DFT results

Experimentally, Zn2SiO4 (willemite, R-3) has a band gap of 5.4 eV. HSE06 predicts that spinel zinc silicate has a theoretical band gap of 4.55 eV.
HSE06 predicts that NCl (P-1, No. 2) has a theoretical band gap of 4.51 eV.
HSE06 gives SiOF2 (P21, No. 4) a theoretical band gap of 8.86 eV.
HSE06 gives V3MgRb2F12 (C2/m, No. 12) a theoretical band gap of 0.00 eV.
HSE06 gives CdVI4 (C2/m) a theoretical band gap of 2.73 eV.
r2SCAN+rVV10 predicts that SnTl3Br6 (R-3, No. 148) has a theoretical band gap of 0.66 eV.
r²SCAN gives Ga3Rh2Ba2 (C2/m, No. 12) a theoretical band gap of 0.00 eV.
HISS+SOC gives Ge4SSe7 (P3m1, No. 156) (constrained to the Sn4SSe7 lattice) a theoretical band gap of 0.00 eV.
HSE06 predicts that K2MgSnSe4 (I-42m) has a theoretical band gap of 2.94 eV.
HSE06 gives ThBa3S7 (Imm2, No. 44) a theoretical band gap of 2.89 eV.
OFR2 predicts that TlCoRhTi (I-4m2, No. 119) has a theoretical band gap of 0.00 eV.
HSE06 gives ScTbS3 (Pnma, No. 62) (remark: 4f levels left out) a theoretical band gap of 2.75 eV.
optB88-vdW gives C4H9N5 (C2/c, No. 15) (-1.5% (001) biaxial strain, out-of-plane dimension fixed) a theoretical band gap of 4.89 eV.
HSE06 predicts that ZnPbO2 (Ima2, No. 46) has a theoretical band gap of 3.17 eV.
LDA predicts that NbTiSb (I4mm, No. 107) has a theoretical band gap of 0.00 eV.
LDA predicts that LiSeAsS (Cm, No. 8) has a theoretical band gap of 0.43 eV.
Experiment gives PbLi2GeS4 (I-42m) a band gap of 2.41 eV. r2SCAN0 predicts that PbLi2GeS4 (I-42m, No. 121) (based on the r2SCAN crystal structure) has a theoretical band gap of 3.96 eV.
r²SCAN gives NbPd4Au (C2/m) a theoretical band gap of 0.00 eV.
HSE06 predicts that Ag3GeCl2F6 (C2/m, No. 12) has a theoretical band gap of 0.00 eV.
HSE06 predicts that FeTi3Co4 (Im-3m, No. 229) has a theoretical band gap of 0.00 eV.
r2SCAN+D3(BJ)-ATM gives AlRuBa2O6 (Fm-3m, No. 225) (remark: not the ground state) a theoretical band gap of 0.62 eV.
HSE06 gives the (001) surface plane of HfPo (Fm-3m, No. 225) (8.9 Å slab) a theoretical band gap of 0.00 eV.
HSE06 gives MnRb2I4 (I4/mmm, No. 139) a theoretical band gap of 3.63 eV.
HSE06 gives Y6ZnGe2S14 (P3) a theoretical band gap of 3.04 eV.